First-principles data

C3OSc8 in No. 166 was studied in DFT-r2SCAN, where its V_zz at the C nucleus equals 0.70 ×10²¹ V/m², its electric field gradient asymmetry η at the carbon nucleus equals 0.60, its V_zz at the O nucleus equals 0.64 ×10²¹ V/m², its electric field gradient asymmetry η at the oxygen nucleus equals 0.00, its absolute value of eQV_zz/h at the oxygen nucleus equals 0.399 MHz and its maximum oxygen nuclear quadrupole resonance (NQR) frequency equals 0.120 MHz.
Within DFT-r2SCAN, AlCNb2 in No. 194 (same cell size and shape as Zr2AlC) is found to have a N(E) within ~0.2 eV of E_F of 0.476 states/eV per atom, a G_H of 74.04 GPa, a polycrystalline Young's modulus (Hill) of 162.2 GPa, an elastic stiffness constant C11 of 166.2 GPa, an elastic stiffness constant C12 of 5.98 GPa and an elastic stiffness constant C13 of 28.88 GPa. In experiments on unstrained AlCNb2 (P63/mmc), the shear modulus is 117 GPa (polycrystal, ultrasonic speeds of sound) and the Young's modulus is 294 GPa (ceramic).
Al4CuInS8 in No. 160 was studied in DFT-r2SCAN, where its highest phonon frequency ω_max equals 464 1/cm, its highest LO phonon frequency at Γ equals 459 1/cm, its mean vibrational frequency equals 252 1/cm, its θ_D (from mean phonon frequency) equals 484 K, its widest gap in the phonon density of states equals 0 1/cm and its zero-point energy equals 46.9 meV atom⁻¹.
Within HISS, the (010) surface of NbVC in C2/m (7.5 Å film) is found to have a theoretical VBM–CBM gap of 0.00 eV.
Ba3In2O16P4 in No. 14 was studied in DFT-r2SCAN, where its V_zz at the In nucleus equals -2.70 ×10²¹ V/m², its electric field gradient asymmetry η at the indium nucleus equals 0.75, its absolute value of eQV_zz/h at the indium nucleus equals 50.4 MHz and its maximum indium nuclear quadrupole resonance (NQR) frequency equals 8.01 MHz.
Fe8Nb3Ni in No. 160 was studied in DFT-r2SCAN, where its average QTAIM atomic volume of Nb equals 14.5 Å^3, its average QTAIM atomic volume of Fe equals 12.5 Å^3 and its average QTAIM atomic volume of Ni equals 13.7 Å^3.
chlorothiazide form I (C7H6ClN3O4S2) (biaxially strained by +1% in the (001) plane) was studied in r2SCAN+D3(BJ) (remark: doubtful), where its hole effective mass (harmonic mean over directions) equals 5.503 m_e.
epsilon-indium monoselenide (temperature: 300 K) was studied in r2SCAN+rVV10, where its κ_lat equals 8.1 W/(m K), its κ_L (isotopically pure) equals 8.3 W/(m K), its lattice thermal conductivity at a grain size of 100 nm equals 4.3 W/(m K), its phonon thermal diffusivity D_ph equals 6.0 mm²/s, its C_V equals 1.35 MJ/(m³ K) and its specific-heat-weighted anharmonic phonon linewidth in percent of frequency equals 0.89. In experiments on InSe (γ, R3m), the thermal conductivity is 8.5 W/(m K) (in the basal plane).
Within DFT-PBEsol, Ir5Ni in No. 65 (biaxially strained by -1% in the (001) plane) is found to have a mean atomic volume of 13.4 Å³ per atom.
melt-quenched amorphous (SiO2)0.773(La2O3)0.227 was studied in r2SCAN+rVV10 (remark: a learned potential made the glass), where its mass density ρ_m equals 4.08 g cm⁻³.
Nb3C in Pmmn was studied in r2SCAN, from the Fermi surface, where its mean free-carrier plasma frequency ω_pl equals 3.84 eV.
Within MACE-MPA-0 (machine-learned potential), Co2Ni5Pd in Pm is found to have a polycrystalline shear wave velocity of 3.231 km/s and a Debye temperature Θ_D from the average sound velocity of 474.5 K.
BiLa2Rh4Sb3 in No. 115 was studied in DFT-r2SCAN, where its crystallographic density D_x equals 9.43 g cm⁻³.
Within r2SCAN with spin-orbit coupling, Fe3Al4Si in P4/mmm is found to have an E_inv (r2SCAN, negative for inverted bands) of 0.20 eV.
Within DFT-r2SCAN, Co2Mn(021) surface in No. 63 (terminated by Mn over Co) is found to have a work function φ of 3.85 eV.
Tl2TaCl4F2 in C2/m was studied in r2SCAN+rVV10, where its electron density-of-states effective mass equals 11 m_e, its effective conduction band density of states (300 K) equals 9.2e+20 cm⁻³, its ΔE to next CB (same spin) equals 0.01 eV, its hole effective mass equals 4.5 m_e, its hole density-of-states effective mass equals 5.0 m_e and its effective valence band density of states (300 K) equals 2.8e+20 cm⁻³.
cobaltite (cobalt sulfarsenide) was studied in DFT-r2SCAN (remark: signs depend on the cell's orientation), where its ionic contribution to the electro-optic coefficient r33 equals 0.44 pm/V, its ionic contribution to the electro-optic coefficient r23 equals -0.02 pm/V, its ionic contribution to the electro-optic coefficient r42 equals -0.04 pm/V, its ionic contribution to the electro-optic coefficient r13 equals 0.02 pm/V and its ionic contribution to the electro-optic coefficient r51 equals 0.00 pm/V.
Within DFT-HSE06, lutetium pyrosilicate (Lu2Si2O7) in No. 12 (at a pressure of 8 GPa) is found to have a mean atomic volume of 12.0 Å³ per atom. In experiments on Lu2Si2O7 (C2/m) at ambient pressure, the volume is 12.51 Å³/atom (293 K, diffraction).
AlIr2SiSr2 in No. 99 ((001)-plane biaxial strain: -4.5%, cell clamped out of plane) was studied in SCAN, where its theoretical VBM–CBM gap equals 0.00 eV.
a film of cubic ZrO2(111) on orthorhombic MgB7(001) was studied in r2SCAN+rVV10, where its work per unit area to separate the interface into two free surfaces equals 1.64 J/m^2, its shortest interatomic distance across the interface equals 1.44 Å and its dipole-induced potential shift at the interface equals 0.22 eV.
Y4Au2Zn in R-3m was studied in DFT-r2SCAN, where its reflectance dip wavelength equals 440 nm and its R at the reflectance dip equals 31 %.
Within DFT-r2SCAN, Al4HfSc5 in No. 123 is found to have a C11 of 116 GPa, a C12 of 54.3 GPa, a C13 of 77.5 GPa, a C33 of 86.3 GPa, a C44 of 96.4 GPa and a C66 of 81.3 GPa.
Within HSE06 + spin-orbit coupling, negative charge carriers (e⁻) in Ge2SeTe in No. 6 is found to have a S (600 K, doping 1e+18 cm⁻³) of -5 uV/K, a S (600 K, doping 1e+19 cm⁻³) of -222 uV/K and a S (600 K, doping 1e+20 cm⁻³) of -133 uV/K.
Within DFT-r2SCAN, GaNaO5U in No. 15 is found to have an energy above the hull (EAH) of 63 meV atom⁻¹, a cohesive energy of 5.62 eV per atom, a crystallographic density D_x of 5.85 g cm⁻³ and a spin-orbit-corrected formation energy per atom of -2.704 eV per atom.